[r2SCAN meta-GGA] Ca₃Bi₄ intermetallic (Fdd2): volume = 32 Å³ per atom
[r²SCAN+rVV10] rubidium iron gallium selenide (Rb₂FeGaSe₄) (Fddd): Ga 4p electron count per atom (filled states) = 1.9, Se 4p electron count per atom (filled states) = 4.8, occupied Se 4p band center relative to the valence band maximum = -2.00 eV
[r2SCAN meta-GGA] Sc3Zr3RuBi2 (P-62m): Bi 6s electron count per atom (filled states) = 1.6, Bi 6s-band center vs. EF (occupied states) = -11.65 eV, Bi 6p electron count per atom (filled states) = 3.7, Bi 6p-band center vs. EF (occupied states) = -3.39 eV
[r2SCAN meta-GGA] Fe₃Co₂Ir₃ intermetallic (Pmmm): elastic constant C44 = 155 GPa, elastic constant C55 = 152 GPa, elastic constant C66 = 45.9 GPa
[GGA-PBEsol] WSnCu₆Se₇S (R3m): VRH shear modulus G = 22.09 GPa, polycrystalline Young's modulus (Hill) = 58.68 GPa, highest Γ-point phonon frequency of the simulation cell = 297.8 cm^-1, mixing enthalpy with respect to F4̄3m Cu₆SnWSe₈ and F4̄3m Cu₆SnWS₈ = 5.287 meV atom⁻¹, Poisson's ratio (Voigt–Reuss–Hill average) = 0.328, longitudinal acoustic velocity (polycrystalline average) = 3.748 km s⁻¹
[r²SCAN50] KH₄MnO₂Cl₃ (P1̄): computed largest energy gap near the Fermi level = 8.471 eV, computed energy gap between occupied and unoccupied states = 8.471 eV, highest spin magnetic moment among all atomic sites = 4.508 Bohr magnetons
[r2SCAN meta-GGA] rubidium silver lead fluoride (Rb₂AgPbF₆) (Fm3̄m): magnetic moment = 0.0 μB/atom
[r²SCAN+D4] marcasite-type RuAs₂ (Pnnm): volume = 17 Å³ per atom [measured: volume = 16.61 Å³/atom (diffraction)]
[r2SCAN meta-GGA] scandium gallium oxide (ScGaO₃) (P6₃cm): 298 K rms displacement ⟨u_c²⟩^(1/2) of scandium atoms = 0.069 angstrom, rms thermal displacement of Sc atoms normal to the c axis at 298 K = 0.060 angstrom, 298 K rms displacement ⟨u_c²⟩^(1/2) of gallium atoms = 0.055 angstrom, rms thermal displacement of Ga atoms normal to the c axis at 298 K = 0.060 angstrom, 298 K rms displacement ⟨u_c²⟩^(1/2) of oxygen atoms = 0.067 angstrom, rms thermal displacement of O atoms normal to the c axis at 298 K = 0.069 angstrom
[vdW-DF] Ga₆InSb₄As₃ (R3m) (remark: doubtful: it includes the strain energy of another functional's geometry): E_form = -0.2 eV per atom
[r²SCAN+rVV10] stack of two Mo₆AgTe₆ monolayers: layer-breathing force constant per unit area (Kz) = 43.5 GPa/nm, interlayer shear force constant per unit area = 18.5 GPa/nm, vertical distance between the layers' facing surface atoms = 1.443 angstrom
[r²SCAN + SOC] ThSiSe (I4/mmm), holes (remark: The undoped crystal's own electrons and holes change the coefficient by 10 μV/K or more up to 10²⁰ per cm³ at 300 K, up to 10²¹ at 600 K and up to 10²¹ at 900 K, and the second set's often at heavier doping and lower temperature too. Those values hang on the overlap, and on giving electrons and holes the same relaxation time. r2SCAN can close a real gap. HSE06 gives these bands no gap): Seebeck coefficient at room temperature and a carrier concentration of 1e+21 cm⁻³ = 30 μV K⁻¹